Computed values

Formula & Symmetry & Case & Theory & Remark & Result & measured \\
\hline
tetragonal CoSr$_{2}$LiN$_{2}$ & P4$_{2}$/mnm, tetragonal & - & DFT-r2SCAN & - & c$_{v}$ at 298 K 0.469 kJ/(kg K) & - \\
trigonal Mg$_{2}$CaSb$_{2}$ & P$\bar{3}$m1, trigonal & (20$\bar{2}$1) face & DFT-r2SCAN & - & surface energy γ 0.62 J/m^2 & - \\
tetragonal arsenic pentoxide & P4$_{1}$2$_{1}$2, tetragonal & As-site Sb, Wyckoff 4a, (x, y, z) = (0.1, 0.1, 0), μ$_{i}$ fixed by the compound's decomposition products & r2SCAN with HSE06 band edges & - & charge-state 0 formation energy (E$_{F}$ at the VB maximum) 0.26 eV & - \\
orthorhombic In$_{2}$SrSe$_{4}$ & Fddd, orthorhombic & missing Sr atom, Wyckoff site 8b, x = 0.12, y = 0.12, z = 0.62 & r2SCAN+rVV10 with HSE06 band edges & - & zero-phonon line (ZPL) for electron capture at q = -1 1.69 eV; structural relaxation energy after a defect of charge -1 captures an electron 0.47 eV; average phonon energy for electron capture in charge state -1 16 meV; lower-bound estimate of the Huang–Rhys parameter S for electron trapping in charge state -1 29.3; classical CC-diagram barrier to nonradiative electron trapping by a defect of charge -1 0.78 eV; luminescence peak if a centre of charge -1 captures an electron radiatively 1.21 eV & - \\
rhombohedral InNa$_{2}$RbF$_{6}$ & R3, rhombohedral & - & DFT-r2SCAN & - & calculated electronic band gap 5.93 eV & - \\
orthorhombic BaCl$_{2}$·H$_{2}$O & Pnma, orthorhombic & Cl interstitial & r2SCAN with HSE06 band edges & - & zero-phonon line (ZPL) for electron capture at q = 0 4.95 eV; structural relaxation energy after a defect of charge 0 captures an electron 2.55 eV; luminescence peak if a centre of charge 0 captures an electron radiatively 2.40 eV; emission FWHM at 300 K for electron capture in charge state 0 0.90 eV & - \\
non-crystalline Nb–Ta–Ge–O (17.3 at.% Nb, 7 at.% Ta, 5 at.% Ge and 70.7 at.% O) & - & - & r2SCAN+rVV10 & a learned potential made the glass & density 4.997 g cm⁻³; elastic modulus (E) 76.274 GPa; cation coordination number (mean) 5.402; average nearest-neighbor bond length 1.931 Å; energy of formation ΔE$_{f}$ -2.710 eV per atom & - \\
monoclinic Os$_{2}$NiKO$_{8}$ & C2/m, monoclinic & - & r2SCAN+U & - & first-neighbor distance r(Os–O) 1.76 Å; first-neighbor distance r(Ni–O) 1.95 Å; first-neighbor distance r(K–O) 2.63 Å & - \\
tetragonal CdNaP & P4/nmm, tetragonal & - & DFT-PBEsol & - & lowest zone-center optical phonon frequency (negative if imaginary) 86.97 cm^-1 & - \\
cubic AlTa$_{3}$ & Pm$\bar{3}$n, cubic & (310) face & DFT-r2SCAN & - & surface energy γ 2.48 J/m^2 & - \\
rhombohedral ordered W$_{0.5}$Mo$_{0.5}$F$_{3}$ & R$\bar{3}$, rhombohedral & - & r2SCAN+U & - & number of 5d electrons per tungsten atom in filled states 3.8; occupied W 5d band center relative to the valence band maximum -2.40 eV; number of 4d electrons per molybdenum atom in filled states 3.8; occupied Mo 4d band center relative to the valence band maximum -3.12 eV; number of 2p electrons per fluorine atom in filled states 5.6; occupied F 2p band center relative to the valence band maximum -5.40 eV & - \\
monoclinic GaBa$_{2}$GeN & P2$_{1}$/m, monoclinic & T/K = 600 & r2SCAN+rVV10 & - & cutoff frequency for 50% of the phonon heat transport 39 cm^-1; cutoff frequency for 90% of the phonon heat transport 87 cm^-1 & - \\
farringtonite-type cobalt phosphate & - & T/K = 600 & r2SCAN+U & - & frequency below which phonons contribute 50% of κ$_{L}$ in 100 nm grains 68 cm^-1; frequency below which phonons contribute 90% of κ$_{L}$ in 100 nm grains 193 cm^-1 & - \\
gray As & R-3m & - & HSE06+D3(BJ) & - & average volume per atom 20.1 Å³ per atom & volume = 21.30 Å³/atom (4 K, diffraction) \\
tetragonal LiCs$_{2}$OCl & P4/mmm, tetragonal & - & DFT-r2SCAN & - & m$_{e}$* 0.41 m₀ & - \\
triclinic manganese(III) phosphate & P$\bar{1}$, triclinic & - & r2SCAN+U & - & C45 -24.0 GPa; C46 -2.9 GPa; C56 -2.6 GPa & - \\
RbTbSe$_{2}$(10$\bar{1}$4) [R$\bar{3}$m]/Al$_{2}$O$_{3}$(0001) [R$\bar{3}$c] heterostructure & - & - & r2SCAN+rVV10 with HSE06 band edges & 4f levels left out & valence band lineup (film measured from the substrate) 2.53 eV; conduction band lineup (film measured from the substrate) -3.13 eV & - \\
orthorhombic Ga$_{9}$Pt$_{2}$Tm$_{3}$ & Immm, orthorhombic & - & DFT-r2SCAN & - & bulk modulus 102 GPa & - \\
monoclinic BiGa$_{2}$SrAs & C2/m, monoclinic & - & HSE06 with spin-orbit coupling & - & HSE06+SOC band gap 0.04 eV; signed inversion gap at the HSE06 level (positive if normal, negative if inverted) -0.67 eV & - \\
defect spinel Ti$_{3}$Zn$_{2}$O$_{8}$ & - & Zn-site Li, in the growth regime where the defect forms most readily & r2SCAN with HSE06 band edges & - & charge-state +2 formation energy (E$_{F}$ at the VB maximum) 0.43 eV; charge-state -1 formation energy (E$_{F}$ at the VB maximum) 2.84 eV & - \\
triclinic AuAgBr$_{2}$F$_{3}$ & P$\bar{1}$, triclinic & - & DFT-r2SCAN & - & main component V$_{zz}$ of the EFG tensor at Ag -11.3 ×10²¹ V/m²; electric field gradient asymmetry η at the silver nucleus 0.30; main component V$_{zz}$ of the EFG tensor at Br 48.8 ×10²¹ V/m²; electric field gradient asymmetry η at the bromine nucleus 0.85; size of the Br NMR quadrupolar coupling C$_{Q}$ 364 MHz; Br NQR frequency ν$_{NQR}$ (highest line) 203 MHz & - \\
Tl2MoF6 & P-3m1 & - & r2SCAN+U & - & average volume per atom 16.7 Å³ per atom & - \\
monoclinic C$_{2}$H$_{3}$KN$_{10}$O$_{3}$ & P2$_{1}$/c, monoclinic & - & r2SCAN+rVV10 shifted to the HSE06 gap & - & refractive index at 589 nm at 39° to the c axis 1.44; refractive index n at 32° from [100] (λ = 589 nm) 1.91; refractive index for 589 nm light polarised parallel to the b-axis 1.98 & - \\
anhydrous carnotite (VUKO$_{6}$) & - & - & DFT-r2SCAN & - & C46 -7.2 GPa & - \\
cubic ordered Cd$_{0.75}$Zn$_{0.25}$Se & P$\bar{4}$3m, cubic & Se on the Zn site & r2SCAN+rVV10 with HSE06 band edges & further charges may be stable & (2+/1+) level relative to the valence band maximum 0.19 eV; (2+/1+) level's depth below the conduction band minimum 1.51 eV; (1+/0) level relative to the valence band maximum 0.48 eV; (1+/0) level's depth below the conduction band minimum 1.22 eV; (0/2-) level relative to the valence band maximum 1.55 eV; (0/2-) level's depth below the conduction band minimum 0.15 eV & - \\
monoclinic TiCoY$_{2}$O$_{6}$ & P2$_{1}$/c, monoclinic & - & r2SCAN+U & - & r.m.s. amplitude of vibration of titanium parallel to the a axis at 298 K 0.063 Å; rms vibrational amplitude of Ti in the b direction at 298 K 0.064 Å; 298 K rms displacement ⟨u_c²⟩^(1/2) of titanium atoms 0.063 Å; r.m.s. amplitude of vibration of oxygen parallel to the a axis at 298 K 0.077 Å; rms vibrational amplitude of O in the b direction at 298 K 0.074 Å; 298 K rms displacement ⟨u_c²⟩^(1/2) of oxygen atoms 0.079 Å & - \\
tetragonal GaAuLa$_{6}$ & I4/mmm, tetragonal & - & DFT-r2SCAN & - & density of states at the Fermi level with spin-orbit coupling 0.98 per eV per atom & - \\
ZrAg2In & P4mm & (110) surface, 9.0 Å film & DFT (LDA) & - & calculated electronic band gap 0.00 eV & - \\
K2HgSiTe4 & I-42m & - & r2SCAN+rVV10 & - & energy above the convex hull 0.0 meV/atom; cohesive energy 2.83 eV per atom; density 5.22 g cm⁻³; DFT+SOC formation energy -0.650 eV per atom & - \\
tetragonal EuHI & P4/nmm, tetragonal & - & r2SCAN+rVV10 & - & m$_{e}$* 0.62 m₀ & - \\
MgGeAs2 & I-42d & Mg on Ge's site, in the growth that favours it most & r2SCAN with HSE06 band edges & further charges may be stable & formation energy with the Fermi level at midgap 1.30 eV & - \\
SrCuAgGe2 & I-4m2 & - & DFT-r2SCAN & - & unscreened intraband plasma energy 5.58 eV; minimum unscreened plasma energy over polarizations 5.05 eV; energy of the lowest-lying plasmon 13.45 eV; total solar absorptance of an opaque surface 46 %; visible transmittance T$_{vis}$ at a film thickness of 10 nm 41 %; bandwidth of hyperbolic dispersion 0.00 eV & - \\